Simulation summary

We ran DFT-r2SCAN on Sc3Ru5Si2 [P4/mbm] and found that its real part ε1 of the complex permittivity for 633 nm light is 7.3 and its dielectric loss factor ε″ at 633 nm wavelength is 13.
When the (10-10) surface of Ti3Ir2In3 [P-62m] (6.3 Å film) is calculated with DFT-PBEsol, the work function φ is 4.36 eV.
When SrTa4O10 [P1] is calculated with DFT-HSE06, the calculated Eg^dir is 1.05 eV.
When Y2CuFeO6 [P21/c] is calculated with DFT-HSE06, the maximum absolute local magnetic moment on Fe (atomic-sphere integration) is 3.89 μ_B and the maximum absolute local magnetic moment on Cu (atomic-sphere integration) is 1.01 μ_B.
When melt-quenched amorphous 25.4Na2O·50.7SiO2·23.9Al2O3 is calculated with r2SCAN+rVV10 (remark: a learned potential made the glass; this method failed its lab check; its conductivities tend to be low), the thermal conductivity (Allen-Feldman, 600 K) is 1.02 W m⁻¹ K⁻¹.
When BaGaAsO [P63mc] is calculated with HSE06 with spin–orbit coupling, the intrinsic Seebeck coefficient along the a axis at 900 K is -651 μV K⁻¹.
When Ca2N2At [C2/c] is calculated with DFT-HSE06, the calculated bandgap energy is 0.91 eV.
We ran DFT-r2SCAN on Rb3TcO3 [Cmcm] and found that its maximum sphere-projected spin moment is 0.90 μ_B.
When the (010) surface of Zn4MnTe5 [Cm] (ending in Zn4MnTe5 over Zn4MnTe5) is calculated with r2SCAN+rVV10, the surface relaxation Δz of the outer Mn atoms (relative to the slab center, outward positive) is -0.59 Å and the surface relaxation Δz of the outer Zn atoms (relative to the slab center, outward positive) is -0.55 Å.
We ran DFT-r2SCAN on Mg3CdIn5Ga3S16 [P1] and found that its enthalpy of formation is -0.96 eV/atom.
When KAuSe (Cmcm) is measured, the volume is 29.27 Å³/atom (diffraction). When KAuSe [Cmcm] is calculated with DFT-r2SCAN, the average volume per atom is 30.0 Å3/atom.
We ran r2SCAN with HSE06 band edges on the point defect Ta_Mo in BaMo3O10 (barium trimolybdate) [P21/c] (4e position (0.33, 0.65, 0.63), grown under conditions most conducive to this defect) (remark: further charges may be stable) and found that its formation energy ΔEf with the Fermi level at the center of the bandgap is 1.68 eV.